Within PBEsol, Li₂SnGeSe₃S (Cm) is found to have a wavenumber of the lowest-lying optical phonon at the Brillouin zone centre (negative if imaginary) of 43.01 cm^-1, a ⟨ε∞⟩ of 9.409 and a static refractive index n(0) averaged over directions of 3.067.

Within HSE06, protactinium tetrachloride (PaCl₄) (I4₁/amd) is found to have a computed energy band gap of 3.04 eV.

Holes in Cu₂CdSiSe₂S₂ (C2) was studied in HSE06 + spin-orbit coupling, where its thermopower S with 1e+18 carriers/cm³ at 300 K equals 488 μV K⁻¹, its thermopower S with 1e+19 carriers/cm³ at 300 K equals 298 μV K⁻¹, its thermopower S with 1e+20 carriers/cm³ at 300 K equals 152 μV K⁻¹ and its thermopower S with 1e+21 carriers/cm³ at 300 K equals 82 μV K⁻¹.

The (211) facet of Y₃Au₃Sb₄ (I4̄3d) (Au-terminated, with Sb beneath) was studied in r2SCAN, where its WF equals 4.71 eV.

HfW₂N₄ (Pnnm) was studied in r2SCAN, where its volumetric mass density equals 12.65 g cm⁻³, its cohesive energy equals 7.02 eV atom⁻¹ and its DOS at the Fermi level equals 0.02 per eV per atom.

Within r2SCAN, CrRh2Cu (P4/mmm) is found to have a net spin moment of 0.00 Bohr magnetons per atom.

Within r2SCAN, KBiTi₂O₆ (Pmm2) is found to have a ΔHf of -2.69 eV atom⁻¹.

MgFeF5 (C2/c) was studied in r²SCAN+U, where its energy above hull (E_hull) equals 61 meV per atom and its volumetric mass density equals 3.38 g cm⁻³.

the AlP (001)/Ga interface was studied in r²SCAN with HSE06 band edges (remark: this method failed a lab check: a barrier's change between two contacts on one III–V crystal; this method failed a lab check: a barrier's change between two nitrides or other such compounds on Si or Ge), where its Schottky barrier Φn equals 0.84 eV and its Schottky barrier Φp equals 1.42 eV.

Co3GaGe2 (P6/mmm) was studied in r2SCAN, where its slope of ln(magnetic moment) vs. ln(volume) equals 4.99 and its bulk modulus under hydrostatic loading equals 145 GPa.

Rb₃CuBr₅ (Ibam) was studied in HSE06, where its computed energy band gap equals 1.60 eV.

Fe₅Ni₅Ir₂ (C2/m) was studied in r2SCAN, where its volume magnetization μ0M equals 1.62 T and its spin polarisation P(EF) equals -40 %.

Hᵢ in bismuth platinate pyrochlore (in equilibrium with the competing phases the host would decompose into) was studied in r²SCAN with HSE06 band edges, where its E_form (EF at midgap) equals 1.37 eV.

Ba2BiSbS5 (Cmc21) was studied in HSE06 + spin-orbit coupling, where its S (undoped, τ ∝ 1/DOS, 300 K) equals -264 μV K⁻¹, its S (undoped, τ ∝ 1/DOS, 600 K) equals -83 μV K⁻¹ and its S (undoped, τ ∝ 1/DOS, 900 K) equals -6 μV K⁻¹.

KAlAs2O7 (P-1) (at 300 K) was studied in r2SCAN, where its 50% thermal conductivity accumulation frequency at 100 nm grain size equals 112 cm^-1 and its 90% thermal conductivity accumulation frequency at 100 nm grain size equals 396 cm^-1.

Ag₂HgSnTe₄ (I4̄2m) was studied in r²SCAN+rVV10, where its minimum Ag–Te interatomic distance equals 2.75 Å, its minimum Sn–Te interatomic distance equals 2.79 Å and its minimum Hg–Te interatomic distance equals 2.85 Å.

Within r²SCAN+rVV10, a BP (110)/LuNbO₄ (110) stack is found to have a W_sep of 1.15 J/m^2, a minimum atom–atom distance between film and substrate of 1.48 Å and an interfacial dipole of 2.13 eV.

Within r²SCAN+rVV10, K₄BeAs₂ (R3̄m) (300 K) is found to have a frequency at 50% cumulative lattice thermal conductivity of 36 cm^-1 and a frequency at 90% cumulative lattice thermal conductivity of 83 cm^-1.

Experiment gives unstrained Si3N4 (P63/m) a thermal conductivity of 29 W/(m K) (ceramic, hot-pressed sintered body) and a thermal conductivity of 69 W/(m K) (in the basal plane, 300 K). Experiment gives unstrained Si3N4 (β, P63/m) a thermal conductivity of 180 W/(m K) (single crystal, along c, single grain within a sintered ceramic, thermoreflectance microscopy). β-silicon nitride (P6₃/m) (biaxially strained by +1% in the (0001) plane) was studied in PBEsol, where its wavenumber of the lowest-lying optical phonon at the Brillouin zone centre (negative if imaginary) equals 180.2 cm^-1, its directionally averaged lattice thermal conductivity κL at 300 K equals 164.9 W m-1 K-1, its lattice thermal conductivity perpendicular to the c axis at 300 K equals 115.9 W m-1 K-1, its lattice contribution to the c-axis thermal conductivity at 300 K equals 262.7 W m-1 K-1 and its directionally averaged lattice thermal conductivity at 300 K without isotope scattering equals 172.3 W m-1 K-1.

Within r2SCAN, Pd₄Pt₃Ga (C2/m) is found to have a ρ × λ (worst axis) of 13.4 ×10⁻¹⁶ Ω m².

SrReF₆ (Fm3̄m) was studied in r²SCAN shifted to the HSE06 gap, where its refractive index in the long-wavelength limit equals 1.41, its electronic dielectric constant equals 1.97, its index of refraction at 589 nm equals 1.41, its Abbe number (νd) equals 65, its direct optical absorption onset E_onset at 1 μm⁻¹ equals 4.27 eV and its computed onset energy in excess of the band gap Eg equals 0.17 eV.

Within r²SCAN+rVV10, a Pt (100)/YZn (100) stack, lattice match 2 is found to have a W_sep of 5.06 J/m^2, a minimum atom–atom distance between film and substrate of 2.54 Å and a CPD of 2.63 eV.

Within r2SCAN, YPd6O8 (Fm-3m) is found to have a magnetic moment at the Pd site of 0.07 Bohr magnetons.

Au substituting for Pd in Zr2PdAl3 (P63/mmc) (1 in 6) was studied in mBEEF (remark: doubtful: it includes the strain energy of another functional's geometry), where its energy of substitution equals 0.19 eV.